Crystal & Space group & Case & Theory & Remark & Result & lab value \\
\hline
Sr$_{4}$Au$_{2}$O & I4/mmm, No. 139 & - & r²SCAN & - & permittivity at 633 nm (ε1) -4.8; permittivity at 633 nm (ε2) 4.8 & - \\
Ba$_{4}$Lu$_{3}$HO$_{7}$I$_{2}$ & I4mm, No. 107 & - & PBEsol ΔSCF, scaled to measurement & - & estimated energy of Ce³⁺'s lowest 4f-5d absorption 2.43 eV & - \\
Mg$_{4}$Sn$_{3}$ & Immm, No. 71 & - & r²SCAN & - & states at the Fermi level per eV per atom of its element (Sn 5s) 0.057; states at the Fermi level per eV per atom of its element (Sn 5p) 0.42 & - \\
FeNiRhIr & Pmm2, No. 25 & - & r²SCAN & - & magnetic moment 0.00 μB per atom & - \\
K$_{2}$CuCrS$_{4}$ & Fddd, No. 70 & - & r2SCAN + spin-orbit coupling & - & orbital moments (spins along c, Cu) 0.006 μB; orbital moments (spins along c, Cr) -0.013 μB; orbital moments (spins along b, Cu) 0.009 μB; orbital moments (spins along b, Cr) -0.019 μB & - \\
C$_{10}$H$_{10}$Cu$_{3}$N$_{4}$O$_{12}$ & P2$_{1}$/c, No. 14 & - & r2SCAN+rVV10 & - & shear modulus 18.9 GPa; Young's modulus 48.6 GPa; Poisson ratio 0.28; density 2.67 g/cm³; hydrostatic bulk modulus 22.6 GPa; universal anisotropy index 7.9 & - \\
ErBi$_{2}$O$_{4}$Br & P4/mmm, No. 123 & at a temperature of 600 K & r²SCAN & - & frequency below which heat is carried in 100 nm grains (50%) 64 cm-1; frequency below which heat is carried in 100 nm grains (90%) 333 cm-1 & - \\
YB6 & Pm-3m & - & r2SCAN+rVV10 & - & lattice constant a 4.085 Å & a = 4.08 Å (CaB6 type) \\
YRhZn & Cmcm, No. 63 & - & r²SCAN & - & density of states within about 0.2 eV of the Fermi level 0.481 states/eV per atom; Drude plasma energy (mean over directions) 4.168 eV; resistivity times mean free path, ρλ (mean over directions) 15.11 10⁻¹⁶ Ω m² & - \\
Mg3MnS4 & P-43m & - & HSE & - & theoretical band gap 3.95 eV & - \\
amorphous germanium-arsenic-selenium (42 at.% Ge, 24 at.% As and 34 at.% Se) & - & - & r2SCAN+rVV10 & a learned potential made the glass & density 4.88 g/cm³ & - \\
ScRh$_{3}$B$_{2}$ & P6/mmm, No. 191 & constrained to the YRh$_{3}$B$_{2}$ lattice & PBEsol+SOC & - & theoretical band gap 0.00 eV & - \\